Calculated properties

monoclinic MnGeF7 (space group No. 4) / r2SCAN+U+rVV10 / volume 10.9 Å³ per atom
tetragonal Ca2MgTl3 (space group No. 123), wavelength: 250, thickness: 10 / PBE, for the best-conducting or the mean polarisation / energy of the lowest plasmon for the best-conducting or the mean polarisation 9.99 eV
rocksalt ZrC (space group No. 225), (001) biaxial strain, ε = +2.25% / rev-vdW-DF2 / density of states within about 0.2 eV of the Fermi level 0.152 states/eV per atom / mean Fermi velocity 5.498 10⁵ m/s / energy relative to the unstrained cell 20.57 meV/atom / mean in-plane stress, positive in tension 10.81 GPa
monoclinic Si2O3(OH)2 (space group No. 5) / r2SCAN+rVV10, harmonic / lowest optical phonon at Γ (negative if imaginary) by r2SCAN 54 cm⁻¹ / highest phonon at Γ without the LO shift by r2SCAN 3313 cm⁻¹ / lowest phonon among the waves that double the cell (negative if imaginary) by r2SCAN 28 cm⁻¹ / most imaginary phonon (negative, or 0 if there is none) by r2SCAN 0 cm⁻¹ / top of the phonon spectrum by r2SCAN 3382 cm⁻¹ / mean phonon frequency by r2SCAN 785 cm⁻¹
Si2N2O (space group Cmc21), at 1.5 GPa / PBEsol (remark: without LO-TO splitting) / top optical phonon 1064 cm⁻¹
orthorhombic Pb4Bi2O7 (space group No. 42) / r2SCAN+rVV10 / volume 19.3 Å³ per atom
orthorhombic LuNiGe3 (space group No. 65) / r2SCAN / volume 17.3 Å³ per atom
cubic SrCl2 / PBE / theoretical smallest direct gap 5.495 eV [observed: band gap = 7.5 eV]
RbKMg2F6 (space group P4/mmm), neutral K-on-Mg antisite, 30-atom cell, from the pure elements / PBEsol / defect formation energy 7.57 eV
tetragonal CrNi3 (space group No. 139) / r2SCAN / shear modulus 106 GPa / Young's modulus 269 GPa
elpasolite Cs2LiLaCl6 / PET-MAD-S 1.6 (machine-learned potential) / bulk modulus 21 GPa
trigonal Sc2Ge2Te5 (space group No. 164), (0001) plane strained biaxially by -3%, remaining dimensions unchanged / rVV10 / lowest optical phonon at the zone centre (negative if imaginary) 38.97 cm⁻¹
cubic BAs (space group No. 216), P = 2.5 GPa / PBE+D3 / volume 13.5 Å³ per atom [observed: BAs (F-43m) at ambient pressure: volume = 13.63 Å³/atom (diffraction)]
MnAl2O4 spinel (space group No. 227), start: r²SCAN / G₀W₀@r2SCAN / band gap by G0W0 from r2SCAN 5.31 eV / least direct gap within one spin by G0W0 from r2SCAN 5.31 eV / splitting of the conduction edge between the spins by G0W0 from r2SCAN 0.00 eV / splitting of the valence edge between the spins by G0W0 from r2SCAN 0.00 eV
ScGaAl2N4 (space group P4mm) / SevenNet-l3i5+D3(BJ) (machine-learned potential) / lowest optical phonon at the zone centre (negative if imaginary) 142.2 cm⁻¹
chalcopyrite ZnSiAs2 (space group No. 122), temperature: 300 / r2SCAN / lattice thermal conductivity along c at 300 K by the Boltzmann equation in r2SCAN 20.88 W/(m K) [observed: thermal conductivity = 0.14 W/(cm K) (300 K)]
rhombohedral ordered InSe0.5S0.5 (space group No. 160), sheet, 2 layers thick / PBE+D3(BJ) / cleavage energy 0.31 J/m²
LiTaF6 (space group R-3) / HSE06@PBE / theoretical smallest direct gap 8.896 eV
zincblende LiI / PET-OMAD-S (machine-learned potential) / energy of formation -1.33 eV per atom [observed: LiI (NaCl type, Fm-3m): formation enthalpy = -64.6 kcal/mol (298 K)]
NaNbSe2 (space group P63/mmc) / r2SCAN / bulk modulus 68 GPa
tetragonal Li4OsN4 (space group No. 137) / PBE / density 4.04 g/cm³ / cohesive energy 4.33 eV/atom
Ti3Mo3Sn2 (space group R32) / r2SCAN / density 8.19 g/cm³ / energy above competing phases 16 meV/atom / cohesive energy 4.93 eV/atom / states at Fermi level 0.80 per eV per atom
tetragonal MgNi2WN4 (space group No. 139) / r2SCAN linear response, Monte Carlo / Néel temperature by linear response 557 K
monoclinic Sb2S3 (space group No. 12), sheet, 2 layers thick / PET-OMat-S+D3(BJ) (machine-learned potential) / cleavage energy 0.30 J/m²